Calculated properties

B2 FeV, -3% (001) biaxial strain by DFT (PBEsol) -> volume 11 Å³ per atom [observed: unstrained FeV (Pm-3m): volume = 12.32 Å³/atom (diffraction)]
MgBeSn2As4 in #82 by PET-OMAD-S (machine-learned potential) -> volume 25 Å³ per atom
Sr2Os4GeP3 in #38, under 9 GPa pressure by DFT (r2SCAN) -> volume 17 Å³ per atom
Ge2SiC in #115, under 12 GPa pressure by DFT-LDA -> volume 15 Å³ per atom
CaMgRh in #189 by DFT (r2SCAN) -> volume 21 Å³ per atom
ordered InP0.4As0.4Sb0.2 in #44 by DFT (PBEsol) -> volume 28 Å³ per atom
HfNbSi2 in #31 by DFT (r2SCAN) -> volume 16 Å³ per atom
ordered Mg1.75Zn0.25Ge in #215 by DFT (PBEsol) -> volume 21 Å³ per atom
Au2VBr6 in #15 by r2SCAN+U+rVV10 -> volume 28 Å³ per atom
α-LiNbWO6 by DFT (r2SCAN) -> volume 11 Å³ per atom [observed: volume = 11.29 Å³/atom (diffraction)]
C7H3F2N in #11 by HSE06+D3(BJ) -> volume 12 Å³ per atom [observed: volume = 11.80 Å³/atom (172 K, diffraction)]
YRu2GeSi in #107, +2% (001) biaxial strain by rMS-RPBEl -> volume 18 Å³ per atom
InNb2S4 in #44 by r2SCAN+rVV10 -> volume 22 Å³ per atom
thallium(I) trithiocarbonate in #15 by r2SCAN+rVV10 -> volume 24 Å³ per atom
MgY2O4 in Cmce by DFT (PBEsol) -> volume 12 Å³ per atom
Zn5HgSe3Te3 in P3m1, at 1 GPa by DFT-LDA -> volume 25 Å³ per atom